Computed values

Q: What does r2SCAN meta-GGA give for Fe2CoAl2B2 (Cmmm)?
A: The bulk modulus is 196 GPa.

Task: estimate the r2SCAN meta-GGA result for Sr<sub>3</sub>Mg<sub>4</sub>Pt<sub>4</sub> (Immm, No. 71).
Answer: worst-axis ρ<sub>0λ</sub> 43.6 ×10⁻¹⁶ Ω m²

Q: What does r2SCAN meta-GGA give for PdAuZn (Cm, No. 8)?
A: The bulk modulus is 154 GPa.

Task: estimate the r2SCAN meta-GGA result for CaP<sub>2</sub>O<sub>6</sub> (calcium metaphosphate) (Cc, No. 9).
Answer: electron effective mass m* 0.53 m0

Task: estimate the r2SCAN meta-GGA result for LaRhTe (F-43m).
Answer: lowest zone-center optical phonon frequency (negative if imaginary) 81.81 1/cm

Q: What does HSE06 hybrid DFT give for Ca<sub>3</sub>MoO<sub>6</sub> (P2<sub>1</sub>/c, No. 14)?
A: The formation energy per atom is -2.7 eV per atom.

Q: What does HSE06 with spin–orbit coupling give for holes in Ba<sub>2</sub>CaWO<sub>6</sub> (barium calcium tungstate) (I4/m, No. 87)?
A: The thermopower at 900 K for a doping level of 1e+18 cm⁻³ is 870 μV K⁻¹, the thermopower at 900 K for a doping level of 1e+19 cm⁻³ is 672 μV K⁻¹, the thermopower at 900 K for a doping level of 1e+20 cm⁻³ is 473 μV K⁻¹ and the thermopower at 900 K for a doping level of 1e+21 cm⁻³ is 275 μV K⁻¹.

Task: estimate the r2SCAN+rVV10 with HSE06 band edges result for RbGeI<sub>3</sub>(110) [Pm-3m] on Si(100) [Fd-3m], fit 2.
Answer: band offset VBM(film) − VBM(substrate) 1.05 eV and band offset CBM(film) − CBM(substrate) 0.290 eV

Task: estimate the r2SCAN meta-GGA result for Mn<sub>5</sub>Ga<sub>6</sub> (C2/m, No. 12).
Answer: rms atomic displacement of manganese per Cartesian direction at 0 K 0.044 angstrom and rms atomic displacement of gallium per Cartesian direction at 0 K 0.043 angstrom

Task: estimate the r2SCAN meta-GGA result for smithsonite (zinc carbonate) (under biaxial strain of -2% in the (11-20) plane).
Answer: lowest zone-center optical phonon frequency (negative if imaginary) 147.6 1/cm, lattice thermal conductivity at room temperature, averaged over x, y and z 6.396 W m⁻¹ K⁻¹, lattice thermal conductivity κ<sub>⊥</sub> (normal to c) at room temperature 6.324 W m⁻¹ K⁻¹, c-axis lattice thermal conductivity at room temperature 6.539 W m⁻¹ K⁻¹ and average lattice thermal conductivity of the isotopically pure crystal at room temperature 6.507 W m⁻¹ K⁻¹
In the lab, ZnCO3 (R-3c) shows a thermal conductivity of 3.47 W/(m K) (polycrystal, 308 K, Birch-type apparatus on machined disks) and a thermal conductivity of 3.31 W/(m K) (polycrystal, 99% dense, 308 K, measured on a machined disk).

Q: What does r2SCAN meta-GGA give for ZnAlON (Pca2<sub>1</sub>, No. 29)?
A: The spontaneous polarisation is 108 μC/cm2, the barrier height for polarisation switching, upper bound is 135 meV atom⁻¹, the potential-well depth of the polar phase (upper limit) is 135 meV atom⁻¹, the upper bound on the ideal switching field is 38.5 MV/cm and the energy difference ΔE (non-polar reference minus polar structure) is 135 meV atom⁻¹.

Task: estimate the r2SCAN meta-GGA result for the YMg<sub>10</sub>Ag<sub>2</sub>(011) surface (Fmmm, No. 69) (terminated by a half layer of Mg, with YMg<sub>4</sub> beneath).
Answer: work function Φ 3.7 eV

Task: estimate the r2SCAN with HSE06's shift result for amorphous As<sub>29</sub>Ge<sub>10</sub>In<sub>9</sub>Se<sub>52</sub> (remark: a learned potential made the glass; this method failed a lab check: Tauc gap, between like materials).
Answer: computed E<sub>Tauc</sub> 1.400 eV

Task: estimate the r2SCAN+D3(BJ)-ATM result for C<sub>6</sub>H<sub>6</sub>Br<sub>2</sub>N<sub>2</sub>O (P-1, No. 2) (remark: doubtful).
Answer: harmonic mean of the directional hole effective masses 3.862 m0

Task: estimate the r2SCAN meta-GGA result for Nb<sub>3</sub>Sb<sub>2</sub>S<sub>6</sub> (P6<sub>3</sub>/mcm, No. 193).
Answer: formation energy per atom -1.0 eV per atom

Task: estimate the r2SCAN meta-GGA result for Zr<sub>3</sub>Cu<sub>5</sub> (Fmm2, No. 42).
Answer: mean atomic volume 16 Å³/atom